Computed values

[r2SCAN] Sc2PdZn [No. 123]: states at the Fermi level = 0.61 per eV per atom
[r2SCAN+rVV10] Ca2PbSnTe4 [I4/mmm]: electron effective mass = 0.17 electron masses
[r2SCAN] Ag2PdPt3S8 [No. 10], 600 K: median free path (heat carriers) = 40 nm, median speed (heat carriers) = 2.0 km/s, median lifetime (heat carriers) = 17 ps
[PBEsol] NaMg4Sb3 [No. 123], pressure: 2 GPa (remark: doubtful: two programs disagree under PBEsol): lowest optical phonon at the zone centre (negative if imaginary) = -42.61 cm⁻¹
[r2SCAN and r2SCAN+rVV10] BaAg2SiSe2S2 [No. 5] (remark: signs depend on the cell's orientation): Pockels coefficient (r43) = -4.85 pm/V, Pockels coefficient (r12) = 1.86 pm/V, Pockels coefficient (r61) = 1.74 pm/V, Pockels coefficient (r32) = -1.69 pm/V, Pockels coefficient (r41) = -1.54 pm/V, Pockels coefficient (r63) = -1.20 pm/V
[the Bethe-Salpeter equation (on r2SCAN's bands)] CaZrGeO5 [C2/c]: binding energy of the lowest singlet exciton by the Bethe-Salpeter equation = 0.710 eV, height of the first bright exciton above the lowest singlet = 0.000 meV, separation of the lowest singlet from the first that isn't dark = 0.000 meV, total oscillator strength of the first bright exciton = 0.15 per nm³, best-polarised oscillator strength of the first bright exciton = 0.5 per nm³, height of the lowest singlet exciton above the lowest triplet = 96.6 meV
[r2SCAN] Li10N3Br [No. 187]: nearest neighbours (Li–N) = 1.92 Å, nearest neighbours (Li–Br) = 2.88 Å
[r2SCAN] ZnGa2Bi2 [No. 127]: electrons per atom (filled shells, Zn 3d) = 9.9, band centre from the Fermi level (filled shells, Zn 3d) = -7.50 eV, electrons per atom (filled shells, Ga 4s) = 1.4, band centre from the Fermi level (filled shells, Ga 4s) = -5.95 eV, electrons per atom (filled shells, Ga 4p) = 2.2, band centre from the Fermi level (filled shells, Ga 4p) = -3.25 eV
[r2SCAN+U+rVV10] CrF5 [P212121]: formation energy = -2.28 eV per atom; vs measured: CrF5 (Pbcm): formation enthalpy -1244 kJ/mol (at 298 K, from gas-phase and heterogeneous equilibria)
[r2SCAN] K3LiAuO4 [C2/c]: states at the Fermi level = 0.80 per eV per atom
[HSE06 + spin-orbit coupling] K2AgAs [Cmcm], holes: Seebeck coefficient at 900 K (doping 1e+18 per cm³) = 808 μV/K, Seebeck coefficient at 900 K (doping 1e+19 per cm³) = 610 μV/K, Seebeck coefficient at 900 K (doping 1e+20 per cm³) = 413 μV/K, Seebeck coefficient at 900 K (doping 1e+21 per cm³) = 221 μV/K
[r2SCAN] Ba4AgN [P21/c]: electrons per atom (filled shells, Ba 5p) = 6.0, band centre from the Fermi level (filled shells, Ba 5p) = -14.32 eV, electrons per atom (filled shells, Ag 4d) = 9.9, band centre from the Fermi level (filled shells, Ag 4d) = -4.89 eV, electrons per atom (filled shells, N 2p) = 4.7, band centre from the Fermi level (filled shells, N 2p) = -2.30 eV
[r2SCAN+rVV10 shifted to the HSE06 gap] KAgZn2Cl6 [No. 15]: refractive index at long wavelengths = 1.71, electronic permittivity = 2.92, refractive index at 589 nm = 1.74, birefringence at long wavelengths = 0.023, birefringence at 589 nm = 0.024, Abbe number = 40
[r2SCAN] Ca4Ge3Si [Pm]: bulk modulus = 53 GPa
[MACE-MPA-0 (machine-learned potential)] B20 PtAl [P213]: volume = 14.7 Å³ per atom
[r2SCAN+rVV10] C20H14N2O8 [No. 2]: volume = 9.3 Å³ per atom; vs measured: volume 9.84 Å³/atom (296 K, diffraction)
[r2SCAN] YZnSn2 [P4/nmm], +3.6% uniaxial strain along [100], other dimensions held: mean distance to the nearest neighbour = 2.977 Å, shortest distance from Zn to its first shell of neighbours = 2.791 Å, longest distance from Zn to its first shell of neighbours = 3.341 Å
[r2SCAN+rVV10] P63/mmc Er(10-11) on Pm-3m KHgF3(110) (remark: this method failed a lab check: work of separation): work of separation = 5.55 J/m²
[r2SCAN + spin-orbit coupling] Na2(NH3)2B12H12 [P-3m1], electrons: Seebeck coefficient at 600 K (doping 1e+18 per cm³) = -492 μV/K, Seebeck coefficient at 600 K (doping 1e+19 per cm³) = -296 μV/K, Seebeck coefficient at 600 K (doping 1e+20 per cm³) = -123 μV/K
[PET-MAD-S 1.6 (machine-learned potential)] CdZn4S3Se2 [I-4m2]: shear modulus (Hill average) = 26.94 GPa, Young's modulus (Hill average) = 71.12 GPa, elastic constant C11 = 109.8 GPa, elastic constant C12 = 31.41 GPa, elastic constant C13 = 54.78 GPa, elastic constant C33 = 91.19 GPa
[HSE06+BSE] wurtzite beryllium oxide, shear strain of +1.8% between the [0001] and [1-100] directions: binding energy of the lowest direct exciton = 0.688 eV, energy of the lowest bright exciton = 8.799 eV, refractive index at 589 nm with excitons = 1.809; vs measured: unstrained BeO (wurtzite, P63mc): exciton binding energy 175 meV, or 0.175 eV, refractive index 1.73 (at 589 nm, 293 K)
[r2SCAN] Sc2PtSi2 [P4/mbm]: resistivity times mean free path along worst axis = 39.0 ×10⁻¹⁶ Ω m²
[r2SCAN+rVV10] Fr4HgSb2 [No. 166]: hole mass (in the ab plane) = 1.1 m_e, hole mass (along c) = 1.2 m_e
[r2SCAN] Sr2HfO4 [No. 138]: highest phonon frequency = 822 cm-1, mean phonon frequency = 276 cm-1, Debye temperature of the mean phonon frequency = 529 K, widest phonon gap = 47 cm-1, zero point energy = 51.3 meV/atom, isochoric specific heat at 298 K = 0.351 J/(g K)